Computed values

Compound, Symmetry, Case, Method, Remark, Result, experiment
Ni2 Sc1 Y5 Zn4, #12, "under biaxial strain of +3% in the (001) plane, other dimensions fixed", r2SCAN, -, mean NN distance 2.937 Å; distance from scandium to the closest atom in its first coordination shell 2.997 Å; first-shell Sc bond distance (max.) 3.570 Å, -
TiPt2Au, P4/mmm, -, r2SCAN, -, theoretical Eg (with SOC) 0.00 eV, -
Br5 Cl1 Rb2 Ta1, #107, -, r2SCAN+rVV10, -, maximum spin moment within an atomic sphere 0.53 μ_B, -
D03 Fe3Ge, -, under uniaxial strain of +1.2% in the [111] direction, BEEF-vdW, -, mean atomic volume 12.0 Å^3/atom, unstrained Fe3Ge (P63/mmc): volume 12.21 Å³/atom (diffraction)
Mg1 Te3 Y2, #167, -, r2SCAN+rVV10, -, L* value 49; colour parameter a* 19; CIELAB b* -11; C*ab 22, -
Al3 Cu1 Hf3 Si2, #189, -, r2SCAN, -, volume-normalized absorption cross section of a small nanosphere in water (400–700 nm) 11 μm²/μm³; volume-normalized absorption cross section of a small nanosphere in water (700–1350 nm) 4.3 μm²/μm³, -
(10-12) Ge3 Mn5 surface, #193, slab: large, RPBE, -, DFT-RPBE adsorption energy E_ads of O -0.38 eV, -
Ag1 O7 P2 Sc1, #5, -, r2SCAN, -, "n-type DOS effective mass 0.97 m_e; effective density of states for electrons at room temperature 2.4e+19 per cm³; gap to the next-higher conduction band 0.07 eV; mh 3.3 m_e; m*_DOS,h 6.9 m_e; effective DOS Nv (T = 300 K) 4.5e+20 per cm³", -
La5 P4 S1, #139, -, r2SCAN+rVV10, -, ρλ along the worst axis 65.4 ×10⁻¹⁶ Ω m², -
Au3 Cu4 Ga2, #12, -, r2SCAN, -, theoretical Eg (with SOC) 0.00 eV, -
HfPd2O6, P-31m, -, vdW-DF, -, formation enthalpy -1.57 eV atom⁻¹, -
Cr1 P2 Rb1 S5 Se2, #5, -, r2SCAN+rVV10, -, energy above the hull (EAH) 5 meV/atom; E_coh per atom 3.62 eV atom⁻¹; ρ 3.13 g/cm³, -
"junction between Si0.6875Ge0.3125 and Si, coherently strained to (001)-oriented Si", -, -, HSE06 + spin-orbit coupling, -, conduction band offset (Si relative to Si0.6875Ge0.3125) -0.099 eV; valence band offset (Si0.6875Ge0.3125 relative to Si) 0.326 eV; theoretical energy gap of Si0.6875Ge0.3125 0.896 eV; theoretical energy gap of Si 1.123 eV, -
Hf3Fe8Ga, P3m1, -, r2SCAN, -, magnetization M 1.27 μB/atom, -
Janus SnSeS, P3m1, Ni on Sn's site, r2SCAN+rVV10 with HSE06 band edges, -, ZPL (e⁻ capture at q = +2) 1.23 eV; reorganisation energy λ for electron capture by a centre of charge +2 0.78 eV; mean phonon energy Eph for capture of an electron by the +2 charge state 15 meV; lower limit on the Huang–Rhys factor for electron capture by a center of charge +2 52.7; classical electron capture barrier for charge state +2 0.06 eV, -
Sn1 Y1 Zn1, #194, p-type transport, r2SCAN + spin-orbit coupling, "The undoped crystal's own electrons and holes change the coefficient by 10 μV/K or more up to 10²¹ per cm³ at 300 K, up to 10²¹ at 600 K and up to 10²¹ at 900 K, and the second set's often at heavier doping and lower temperature too. Those values, of which some even have their sign reversed, hang on the overlap, and on giving electrons and holes the same relaxation time. r2SCAN can close a real gap. HSE06 gives these bands no gap", absolute Seebeck coefficient S(T = 600 K) at doping level N = 1e+18 cm⁻³ -22 μV/K; absolute Seebeck coefficient S(T = 600 K) at doping level N = 1e+19 cm⁻³ -22 μV/K; absolute Seebeck coefficient S(T = 600 K) at doping level N = 1e+20 cm⁻³ -21 μV/K; absolute Seebeck coefficient S(T = 600 K) at doping level N = 1e+21 cm⁻³ -6 μV/K, -
Ga2 K2 Se3, #12, -, r2SCAN+rVV10, -, me* 0.29 m_e, -
Cl1 Fe1 O4 W1, #129, -, r2SCAN+U+rVV10, -, number of electrons in occupied 3p states per Cl atom 5.6; occupied Cl 3p band center relative to the valence band maximum -1.09 eV, -
Ag1 Fe2 Pt3, #123, -, r2SCAN, -, d(log moment)/d(log volume) 0.45; bulk modulus under hydrostatic loading 191 GPa, -
Fe1 Ni1 Pt6, #123, -, PBEsol, -, mean atomic volume 14.1 Å^3/atom, -
Ba1 Fe4 Mn2 O11, #9, -, derived from the RPA on the spins' coupling (on r2SCAN+U's orbitals), -, EFM − E_AFM for the lowest antiparallel configuration (RPA) 156 meV per magnetic atom, -
Rh3 Y1 Zr2, #123, -, r2SCAN, -, Bader volume averaged over Y sites 15.3 Å3; Bader volume averaged over Zr sites 13.2 Å3; Bader volume averaged over Rh sites 23.2 Å3, -
tungsten trioxide, #129, compare: elements, PBEsol, -, PBEsol equilibrium volume 13.89 Å^3/atom; energy of formation ΔEf (GGA-PBEsol) -2.199 eV atom⁻¹, "volume 13.83 Å³/atom (diffraction); WO3 (P21/c): formation enthalpy -201.45 kcal/mol (298 K, yellow form)"
As2 C2 Hf1 Ta3, #156, -, PBEsol, -, "near-Fermi-level density of states (DOS, window half-width ≈ 0.4 eV) 0.263 states/eV per atom", -